{"compound": "hafnium zirconium iron selenide (Hf3Zr3FeSe2)", "space_group": "#157", "system": "2 + 2 superlattice", "method": "MACE-MPA-0 (machine-learned potential)", "formation enthalpy [eV/atom]": -0.62}
{"compound": "RbScAl4CSe6", "space_group": "F-43m", "method": "r2SCAN+rVV10", "energy above the convex hull of competing phases [meV per atom]": 0}
{"compound": "potassium gallium antimonide (KGaSb4)", "space_group": "#62", "method": "r2SCAN+rVV10", "barycentre of the filled part of the Sb 5s band referenced to the valence band edge Ev [eV]": -9.01, "5p orbital population per Sb atom (occupied states)": 3.4, "barycentre of the filled part of the Sb 5p band referenced to the valence band edge Ev [eV]": -2.57}
{"compound": "Ba2CaNi3F12", "space_group": "R-3m", "method": "r2SCAN+U", "average Bader charge of Ba [e]": 1.74, "average Bader charge of Ca [e]": 1.74, "average Bader charge of Ni [e]": 1.48, "average Bader charge of F [e]": -0.81}
{"compound": "titanium tantalum carbide (TiTaC2)", "space_group": "#123", "method": "r2SCAN", "mean Ti on-site force constant [N/m]": 226, "mean Ta on-site force constant [N/m]": 285, "mean C on-site force constant [N/m]": 260}
{"compound": "cesium lithium aluminum fluoride (Cs2LiAl3F12)", "space_group": "#166", "method": "r2SCAN", "calculated Eg^dir [eV]": 8.44}
{"compound": "lanthanum manganese gallium selenide (La3MnGaSe7)", "space_group": "#173", "method": "r2SCAN+rVV10", "mean atomic volume [A^3/atom]": 25.6, "measured": "volume 25.68 Å³/atom (293 K, diffraction)"}
{"compound": "intermetallic ScCd2Sn", "space_group": "#123", "method": "r2SCAN", "average Bader charge of Sc [e]": 1.42, "average Bader charge of Cd [e]": -0.29, "average Bader charge of Sn [e]": -0.83}